Simulation summary

- BeCN2 (I-4m2): r2SCAN modulus of rigidity 39.3 GPa, Young's modulus 107 GPa, lateral contraction ratio ν 0.36, ρ 2.15 g cm⁻³, bulk modulus under hydrostatic loading 111 GPa, AU 9.8
- V-Ru compound V3Ru5 (#65): r2SCAN modulus of rigidity 117 GPa, Young's modulus 308 GPa, lateral contraction ratio ν 0.32, ρ 10.1 g cm⁻³, bulk modulus under hydrostatic loading 282 GPa, AU 0.77
- Sc2GaGe (scandium gallium germanide) (#38): r2SCAN modulus of rigidity 64 GPa, Young's modulus 156 GPa
- Tc4CN (P-6m2): r2SCAN modulus of rigidity 210 GPa, Young's modulus 530 GPa
- LuNiBC (P4/nmm): r2SCAN+rVV10 modulus of rigidity 108 GPa, Young's modulus 271 GPa
- RbSn16Si3Sb3 (#160): r2SCAN modulus of rigidity 21 GPa, Young's modulus 51 GPa
- SrNiO2 (strontium nickel oxide) (#63): r2SCAN+U modulus of rigidity 60 GPa, Young's modulus 153 GPa
- Fe-Co compound FeCo8 (#139): r2SCAN modulus of rigidity 81.2 GPa, Young's modulus 215 GPa, lateral contraction ratio ν 0.33, ρ 8.88 g cm⁻³, bulk modulus under hydrostatic loading 205 GPa, AU 2.5
- Sc-Mg-Pd compound ScMg3Pd3 (#160): r2SCAN modulus of rigidity 26.1 GPa, Young's modulus 71.1 GPa, lateral contraction ratio ν 0.36, ρ 5.73 g cm⁻³, bulk modulus under hydrostatic loading 84.5 GPa, AU 0.49
- Bi6Zn2Te4Se2S5 (P-3m1): r2SCAN+rVV10 modulus of rigidity 18 GPa, Young's modulus 47 GPa
- Sc-Mn-Ni compound Sc2Mn3Ni (#12): r2SCAN modulus of rigidity 51.1 GPa, Young's modulus 125 GPa, lateral contraction ratio ν 0.22, ρ 5.43 g cm⁻³, bulk modulus under hydrostatic loading 74.1 GPa, AU 0.35
- Zr4In2N (zirconium indium nitride) (#141): r2SCAN modulus of rigidity 57 GPa, Young's modulus 148 GPa
- Ba3ScNb2O9 (barium scandium niobium oxide) (#164): r2SCAN modulus of rigidity 98.2 GPa, Young's modulus 246 GPa, lateral contraction ratio ν 0.25, ρ 6.25 g cm⁻³, bulk modulus under hydrostatic loading 166 GPa, AU 0.02
- Sr-Zr-Pt-Ga compound Sr2ZrPt4Ga3 (#115): r2SCAN modulus of rigidity 20.9 GPa, Young's modulus 58.4 GPa, lateral contraction ratio ν 0.40, ρ 10.2 g cm⁻³, bulk modulus under hydrostatic loading 85.6 GPa, AU 3.4
- Na-Pt-In compound NaPtIn2 (#225): r2SCAN+rVV10 modulus of rigidity 30.1 GPa, Young's modulus 81 GPa
- Ba-Ag-Sn compound Ba2AgSn2 (#12): r2SCAN modulus of rigidity 16.8 GPa, Young's modulus 42.6 GPa, lateral contraction ratio ν 0.27, ρ 5.84 g cm⁻³, bulk modulus under hydrostatic loading 28.5 GPa, AU 0.93
- SnTaS2 (P63/mmc): PBEsol modulus of rigidity 31 GPa, Young's modulus 83 GPa
- V-Pt-Zn compound VPt9Zn2 (#123): r2SCAN modulus of rigidity 94.4 GPa, Young's modulus 251 GPa, lateral contraction ratio ν 0.33, ρ 18.2 g cm⁻³, bulk modulus under hydrostatic loading 243 GPa, AU 0.28
- Ti4CAs2N (#164): r2SCAN modulus of rigidity 101 GPa, Young's modulus 258 GPa, lateral contraction ratio ν 0.27, ρ 5.85 g cm⁻³, bulk modulus under hydrostatic loading 186 GPa, AU 0.82
- AlTaO4 (P2/c): r2SCAN modulus of rigidity 112 GPa, Young's modulus 289 GPa
- Sb2Te3 (antimony tritelluride) (#12): r2SCAN+rVV10 modulus of rigidity 17.8 GPa, Young's modulus 43.3 GPa, lateral contraction ratio ν 0.22, ρ 6.25 g cm⁻³, bulk modulus under hydrostatic loading 24.0 GPa, AU 1.8; vs measured: Sb2Te3 (R-3m): shear modulus = 18 GPa (polycrystal, 300 K, resonant ultrasound), Young's modulus = 45 GPa (polycrystal, 300 K, resonant ultrasound); Sb2Te3 (alpha, rhombohedral, R-3m): bulk modulus = 36.1 GPa (powder, equation of state from earlier experiments); Sb2Te3 (rhombohedral, R-3m): density = 6.52 g/cm³ (298 K)
- Li3MnAl2NbO7 (#160): r2SCAN+U modulus of rigidity 91 GPa, Young's modulus 228 GPa
- Zr4InSnN2 (zirconium indium tin nitride) (#187): r2SCAN modulus of rigidity 81.7 GPa, Young's modulus 206 GPa, lateral contraction ratio ν 0.26, ρ 7.48 g cm⁻³, bulk modulus under hydrostatic loading 145 GPa, AU 0.10
- Ba-Pt-In compound BaPt2In5 (#71): r2SCAN modulus of rigidity 34 GPa, Young's modulus 87 GPa
- Ti-Ag compound TiAg3 (#129): r2SCAN modulus of rigidity 36 GPa, Young's modulus 97 GPa
- Ba2Zn2As3 (barium zinc arsenide) (#12): r2SCAN+rVV10 modulus of rigidity 33.5 GPa, Young's modulus 82.5 GPa, lateral contraction ratio ν 0.23, ρ 5.71 g cm⁻³, bulk modulus under hydrostatic loading 50.8 GPa, AU 0.23
- ScMgNiZn (F-43m): r2SCAN modulus of rigidity 45.2 GPa, Young's modulus 116 GPa, lateral contraction ratio ν 0.28, ρ 5.01 g cm⁻³, bulk modulus under hydrostatic loading 89.6 GPa, AU 0.81
- Sr-Ag-Zn-In compound Sr2Ag4Zn3In (#115): r2SCAN modulus of rigidity 13.9 GPa, Young's modulus 38.5 GPa, lateral contraction ratio ν 0.39, ρ 6.77 g cm⁻³, bulk modulus under hydrostatic loading 56.2 GPa, AU 0.94
- La2AuGa7 (P4mm): r2SCAN modulus of rigidity 34.6 GPa, Young's modulus 90.7 GPa, lateral contraction ratio ν 0.31, ρ 7.81 g cm⁻³, bulk modulus under hydrostatic loading 79.8 GPa, AU 0.80
- TlSbF6 (R-3): r2SCAN+rVV10 modulus of rigidity 12 GPa, Young's modulus 31 GPa
- Zn3In2S6 (zinc indium sulfide) (#156): r2SCAN+rVV10 modulus of rigidity 26 GPa, Young's modulus 68 GPa
- Ho2Mo2C3 (holmium molybdenum carbide) (#12): r2SCAN modulus of rigidity 109 GPa, Young's modulus 270 GPa, lateral contraction ratio ν 0.23, ρ 9.07 g cm⁻³, bulk modulus under hydrostatic loading 166 GPa, AU 0.31